DFT results

crystal; symmetry; case; expt.; theory; result
PtCuSi; Pnma; -; -; DFT-r2SCAN; "real part ε1 of the complex permittivity for 633 nm light -1.7; absorptive part ε2 of the complex permittivity for 633 nm light 17"
NbVCo; Imma; -; -; DFT-r2SCAN; "ωp 3.05 eV; rms electron group velocity at EF 2.36 ×10⁵ m/s; λ × ρ0 13.6 ×10⁻¹⁶ Ω m²; ωp,min 2.99 eV; largest principal plasma frequency 3.16 eV; product of bulk resistivity and mean free path (ρ0λ) along the optimal axis 12.7 ×10⁻¹⁶ Ω m²"
BaN2; C2/c; -; volume = 18.39 Å³/atom (295 K, diffraction); DFT-r2SCAN; volume 18 Å³/atom
21R-SiC; R3m; (01-12) surface, ending in Si over C, Si, C and Si, from the bulk band edges; SiC (4H, P63mc): surface electron affinity = 3.7 eV (approximate); DFT-r2SCAN; surface electron affinity (EA) 3.9 eV
CsRbSnCl4; I4mm; -; -; DFT-HSE06; computed band gap 2.1 eV
AcMnAsO6; P312; -; -; r2SCAN+U; "electron DOS effective mass 9.1 m0; effective density of states for electrons at T = 300 K 6.9e+20 cm⁻³; spacing of the two lowest conduction bands in the spin channel of the CBM 0.12 eV; valence-band hole effective mass 9.0 m0; valence band DOS mass 10 m0; 300 K effective density of valence-band states NV 8e+20 cm⁻³"
La2Co2P2N; C2/m; -; -; DFT-r2SCAN; normalized volume derivative of the magnetic moment, (V/M)(dM/dV) 3.94
BaxCa1−xAl4 (x = 0.75); I4/mmm; random mixed crystal; -; DFT-r2SCAN; formation energy from the elements -0.3 eV per atom